Computed values

| Formula | Symmetry | Case | Method | Remark | Result | observed |
|---|---|---|---|---|---|---|
| Bi2SrO6 | No. 193 | - | HSE06 | - | theoretical minimum direct energy gap 2.88 eV | - |
| Pd3LiH2 | No. 25 | - | r²SCAN | - | ρ_calc 8.68 g/cm3; cohesive energy 3.34 eV atom⁻¹; DOS at EF 0.251 per eV per atom | - |
| PtCs2Se2 | No. 71 | - | r²SCAN | - | r2SCAN-calculated ε_inf 5.65 | - |
| As4S | No. 15 | - | r²SCAN | - | formation energy from the elements 0.03 eV atom⁻¹ | - |
| HfIr | I-43m | - | r²SCAN | - | ρ_calc 17.51 g/cm3; decomposition energy (negative if stable) 109 meV/atom; cohesive energy 7.69 eV atom⁻¹; DOS at EF 0.64 per eV per atom | - |
| CdHgZnTe3 | P3m1 | - | HSE06@PBE | - | theoretical band gap Eg 0.95 eV | - |
| CuRhMo2 | No. 99 | - | r²SCAN | - | volume 14.3 Å³/atom | - |
| Ga3PtBa | No. 107 | - | r2SCAN+rVV10 | - | formation energy from the elements -0.71 eV atom⁻¹ | - |
| AgAl5 | P2/m | - | EAM (force field) | - | lowest ω_opt(Γ) (< 0 if imaginary) 80.02 cm-1 | - |
| (100)-oriented GaCu surface | No. 12 | - | RPBE | relaxed again to a volume 8% larger than its try's | RPBE ΔE_ads(*H) 0.11 eV; CH3 adsorption energy (RPBE) 0.63 eV; RPBE-calculated ΔE_ads(H) − ΔE_ads(CH3) -0.52 eV | - |
| alpha-Sn | Fd-3m | +0.5% biaxial strain in the (001) plane | PET-OMAD-S (machine-learned potential) | without LO-TO splitting | ω_max(Γ) 182 cm-1 | Sn (diamond cubic (alpha-Sn), Fd-3m): highest zone-centre phonon 198 cm⁻¹ (film, 300 K, Raman spectroscopy) |
| V4Zr5MgF30 | No. 148 | - | r2SCAN+U | the magnetic order is undecided | maximum atomic magnetic moment μ_max 2.26 μ_B; magnetic polarization J 0.00 T; ferromagnetic stabilization energy relative to the lowest competing magnetic order -2.1 meV per magnetic atom | - |
| Ruddlesden-Popper ZrSr2O4 | - | biaxial ε∥ = -3%, (001) plane | BLYP | - | hole effective mass mh* harmonically averaged over directions 1.473 mₑ; strain energy Es 22.57 meV/atom; mean in-plane stress σ∥ (positive = tensile) -7.928 GPa | - |
| Ag3Ta | No. 221 | - | r²SCAN | - | lowest ω_opt(Γ) (< 0 if imaginary) 65.04 cm-1 | - |
| AlTaO4 | C2/m | -2.25% uniaxial strain along [010] | PBEsol | - | theoretical band gap Eg 4.14 eV | - |
| silver hollandite (Mn4AgO8) | - | - | r2SCAN+U | - | volume 10.6 Å³/atom | - |
| K4ZnAs2 | R-3m | - | TASK | doubtful | hole effective mass mh* harmonically averaged over directions 3.356 mₑ | - |
| Be4PtNi3 | No. 229 | - | r²SCAN | - | volume 9.4 Å³/atom | - |
| BeIr2LuB | No. 63 | - | r²SCAN | - | volume 13.8 Å³/atom | - |
| α-chromium oxide hydroxide | No. 160 | - | r²SCAN | - | FM stabilisation energy with both spin configurations on a common structure -18.9 meV per magnetic atom; change in E_AFM − EFM per 1% volume expansion 3.60 meV per magnetic atom; FM/AFM ratio of local magnetic moment magnitudes 1.02; absolute change in the FM–AFM energy difference for a 1% volume increase 3.60 meV per magnetic atom; magnitude of the critical volume strain for the energy crossover of the two magnetic orderings 3.1 % | - |
| CuAu-type Ga0.5In0.5P | - | - | PBEsol | - | formation energy from the elements -0.28 eV atom⁻¹ | - |
| Sr5H4Br6 | No. 12 | spin-unpolarized | PBE | - | theoretical minimum direct energy gap 3.41 eV | - |
| Y2AgAu4In | R-3m | - | r²SCAN | - | formation energy from the elements -0.70 eV atom⁻¹ | - |
| GaCu3Br2Cl4 | No. 157 | - | r2SCAN+D4 | - | formation energy from the elements -0.76 eV atom⁻¹ | - |